Calculated properties

HSE06 run on ordered Ge0.3Si0.7 (space group Imm2), uniaxial ε_[010] = +1%, ε⊥ = 0 (remark: without LO-TO splitting) finished: highest Γ-point phonon frequency = 507 cm-1; vs measured: Ge0.3Si0.7 (alloy, Fd-3m): highest zone-centre phonon 499 cm⁻¹ (film, Raman)
r2SCAN run on AlCd3O6Sc (space group R3m), under an applied pressure of 12 GPa (remark: without LO-TO splitting) finished: highest Γ-point phonon frequency = 772 cm-1
rVV10 run on Cl6PtSe2 (space group P-1) (remark: without LO-TO splitting) finished: highest Γ-point phonon frequency = 361 cm-1
PBEsol run on C3N3Nb5Ta (space group P3m1) (remark: without LO-TO splitting) finished: highest Γ-point phonon frequency = 733 cm-1
r2SCAN+U+rVV10 run on Cl9CsMn4 (space group I4_1/a) (remark: without LO-TO splitting) finished: highest Γ-point phonon frequency = 274 cm-1
LDA run on AsRhTi (space group F-43m) (remark: without LO-TO splitting) finished: highest Γ-point phonon frequency = 265 cm-1
r2SCAN run on AgH3N3C3O3Cl (space group R3m) (remark: without LO-TO splitting) finished: highest Γ-point phonon frequency = 3335 cm-1
r2SCAN run on CaNbF6 (space group C2/m) (remark: without LO-TO splitting) finished: highest Γ-point phonon frequency = 643 cm-1
PBEsol run on AsAuLa (space group P3m1) (remark: without LO-TO splitting) finished: highest Γ-point phonon frequency = 194 cm-1
PET-OMat-S (machine-learned potential) run on yttrium orthoniobate (YNbO4) (space group P-4m2) (remark: without LO-TO splitting) finished: highest Γ-point phonon frequency = 627 cm-1; vs measured: YNbO4 (M fergusonite (monoclinic), C2/c): highest zone-centre phonon 832 cm⁻¹ (Raman-active modes only, Raman spectroscopy)
HSE06 run on Ga2Ir2MgY (space group P-3m1), -1% equibiaxial strain in (0001) (remark: without LO-TO splitting) finished: highest Γ-point phonon frequency = 325 cm-1
GAM run on CoInIrSc (space group F-43m) (remark: without LO-TO splitting) finished: highest Γ-point phonon frequency = 262 cm-1
PBEsol run on ordered Cd0.5Hg0.25Zn0.25S (space group R3m) (remark: without LO-TO splitting) finished: highest Γ-point phonon frequency = 321 cm-1
r2SCAN run on CuIrSr2 (space group R3m) (remark: without LO-TO splitting) finished: highest Γ-point phonon frequency = 223 cm-1
PBEsol run on Cl6SnSr (space group Fm-3m) (remark: without LO-TO splitting) finished: highest Γ-point phonon frequency = 328 cm-1
r2SCAN run on AlFO4Sr3 (space group I4/mcm) (remark: without LO-TO splitting) finished: highest Γ-point phonon frequency = 747 cm-1
HSE06+D3(BJ) run on S4Se2Sn2Zr (space group Cm), -0.75% equibiaxial strain in (010) (remark: without LO-TO splitting) finished: highest Γ-point phonon frequency = 346 cm-1
r2SCAN+D4 run on Na2LaTlI6 (space group R3), at 3 GPa (remark: without LO-TO splitting) finished: highest Γ-point phonon frequency = 190 cm-1
HSE06 run on CN2Nb3 (space group Amm2) (remark: without LO-TO splitting) finished: highest Γ-point phonon frequency = 736 cm-1
r2SCAN run on pyrostilpnite silver orthothioantimonite (remark: without LO-TO splitting) finished: highest Γ-point phonon frequency = 343 cm-1; vs measured: Ag3SbS3 (R3c): highest zone-centre phonon 322 cm⁻¹ (powder, 77 K, infrared absorption)
WC run on rocksalt strontium monoxide (remark: without LO-TO splitting) finished: highest Γ-point phonon frequency = 221 cm-1; vs measured: highest zone-centre phonon 227 cm⁻¹ (infrared dielectric response)
r2SCAN run on Ca2BiInS5 (space group Cmc21) (remark: without LO-TO splitting) finished: highest Γ-point phonon frequency = 378 cm-1
HSE06 run on Ge2LaPtSn (space group I4mm) (remark: without LO-TO splitting) finished: highest Γ-point phonon frequency = 223 cm-1
PBEsol run on AlNbTa (space group I4mm) (remark: without LO-TO splitting) finished: highest Γ-point phonon frequency = 311 cm-1